r2SCAN+rVV10 run on P63/mmc Al5C3N(0001) on F-43m GaSb(111)A finished: work of separation W_sep = 0.61 J/m^2, smallest cross-interface atomic separation = 2.37 Å, interface dipole Δ = -1.12 eV
r²SCAN run on BaPdIn (space group P213) finished: plasma energy ħω_p = 2.86 eV, RMS Fermi velocity = 4.34 ×10⁵ m/s, product of resistivity and mean free path = 28.3 ×10⁻¹⁶ Ω m²
r²SCAN run on BaYMgNbO6 (space group P1) (remark: signs depend on the cell's orientation) finished: second-order non-linear optical coefficient d12 = -3.49 pm/V, second-order non-linear optical coefficient d11 = 2.58 pm/V, second-order non-linear optical coefficient d22 = -2.03 pm/V, second-order non-linear optical coefficient d23 = 1.85 pm/V, second-order non-linear optical coefficient d13 = 1.44 pm/V, second-order non-linear optical coefficient d31 = -1.34 pm/V
r²SCAN run on Ba3(BO3)(PO4) (space group P63mc) finished: optical dielectric constant = 2.99, ionic permittivity = 9.38, refr. index = 1.73, optical birefringence = 0.029, sub-bandgap reflectance = 0.071, optical polarizability = 18.5 Å³ per formula unit
DD-RSH-CAM run on ordered Ga0.5Al0.5N (space group P3m1), N_Ga defect finished: (+1/+2) level relative to the valence band maximum = 1.23 eV, (+1/+2) level's depth below the conduction band minimum = 3.64 eV, (0/+1) level relative to the valence band maximum = 2.49 eV, (0/+1) level's depth below the conduction band minimum = 2.39 eV
r²SCAN run on Ba2Mg3H10 (space group C2/m) finished: magnetic moment per atom = 0.00 μB/atom
r²SCAN run on Sr2AgIn (space group P21/m) finished: V/N = 34.4 Å³ per atom
r2SCAN+rVV10 run on C6H4FeN3O4S (space group P-1) finished: energy separation to the next valence band of the same spin = 0.34 eV
r²SCAN run on Ho6Cu16Al7 (space group Fm-3m) finished: mean Bader basin volume V_Bader of Ho = 17.4 Å³, mean Bader basin volume V_Bader of Cu = 17.2 Å³, mean Bader basin volume V_Bader of Al = 10.4 Å³
rVV10 run on C5H4N2O3S2 (space group P-1), 2 GPa (remark: doubtful: the cell isn't fully relaxed) finished: V/N = 10.1 Å³ per atom [observed: C5H4N2O3S2 (P-1) at ambient pressure: volume = 11.38 Å³/atom (293 K, diffraction)]
r²SCAN run on Hf2CSe (space group P63/mmc) finished: B0 = 169 GPa
r²SCAN run on film of CaGe2 on AlN(0001) finished: specific interface energy γi = 1.36 J/m^2
r2SCAN+rVV10 with HSE06 band edges run on wurtzite MgTe, H_i defect, in the growth regime where the defect forms most readily finished: ΔEf(q = +1) with the Fermi energy at the VBM = 0.54 eV, ΔEf(q = -1) with the Fermi energy at the VBM = 3.56 eV
r2SCAN+rVV10 shifted to the HSE06 gap run on C5H9NO6P2S (space group P-1) finished: optical absorption edge at 1 μm⁻¹ (direct transitions only) = 4.89 eV, calculated energy difference ΔE (absorption onset minus band gap) = 0.06 eV, optical absorption edge at 10 μm⁻¹ (direct transitions only) = 4.89 eV, α_dir(589 nm) = 0.00 per μm, photovoltaic efficiency limit of a 0.5 μm film from direct optical transitions = 0.0 %
PBEsol+DMFT run on Ti3Ga (space group Pm-3n) finished: maximum dynamically screened moment of a d shell in the paramagnetic state = 0.248 Bohr magnetons, maximum equal-time d-shell moment = 1.665 Bohr magnetons, mass enhancement factor = 1.286
PET-OMat-S (machine-learned potential) run on Fe2Pt3Ni4 (space group C2/m) finished: B0 = 124 GPa
HSE run on CaSbCl6 (space group C2/m) finished: largest absolute integrated magnetization in any Sb atomic sphere = 0.19 Bohr magnetons, largest absolute integrated magnetization in any Cl atomic sphere = 0.11 Bohr magnetons
r2SCAN+D4 run on Ge4Se9 (space group Pca21) finished: modulus of elasticity in shear = 9 GPa, Young's modulus (Y) = 22 GPa
r2SCAN+D3(BJ) run on Hf3S4Se2 (space group P31m), sheet, 4 layers finished: energy of cleavage = 0.35 J/m^2
r²SCAN run on Tl2BaTa2O7 (space group I4/mmm) finished: Vzz at the Tl nucleus = 6.70 ×10²¹ V/m², Tl-site field-gradient asymmetry parameter = 0.00, Vzz at the Ba nucleus = 2.22 ×10²¹ V/m², Ba-site field-gradient asymmetry parameter = 0.00, absolute value of eQV_zz/h at the barium nucleus = 12.7 MHz, Ba NQR frequency ν_NQR (highest line) = 6.33 MHz
r2SCAN+rVV10 run on tetragonal CuBS2(103)/orthorhombic Mg2SiO4(100) interface finished: work of separation W_sep = 0.79 J/m^2, smallest cross-interface atomic separation = 1.94 Å, interface dipole Δ = 1.61 eV
PBE0 run on TiAu2 (space group I4/mmm) finished: lattice constant a = 3.424 Å, c lattice constant = 8.662 Å [observed: a = 3.43 Å]
HSE run on MnZrSe3 (space group C2/m) finished: calculated band gap = 1.07 eV
GGA-PBEsol run on HfCu4Zn (space group F-43m) finished: lowest zone-center optical phonon frequency (negative if imaginary) = 97.08 1/cm